Calculations on BaMoO4 (space group Cmcm) with DFT (PBEsol) (remark: without LO-TO splitting) yield a highest zone-center phonon frequency of 903 cm⁻¹. When BaMoO4 (I41/a) is measured, the highest zone-centre phonon is 892 cm⁻¹ (spontaneous Raman).

Calculations on AlRbSe2 (space group Fddd, No. 70) with r2SCAN+rVV10 (remark: without LO-TO splitting) yield a highest zone-center phonon frequency of 449 cm⁻¹.

With DFT (PBEsol), we obtain for HgMg7O8 (space group Pmmm, No. 47) (remark: without LO-TO splitting) a highest zone-center phonon frequency of 612 cm⁻¹.

Calculations on Br2I3InK4 (space group C2/m, No. 12) (under uniaxial strain of +3% in the [010] direction) with DFT (r2SCAN) (remark: without LO-TO splitting) yield a highest zone-center phonon frequency of 126 cm⁻¹.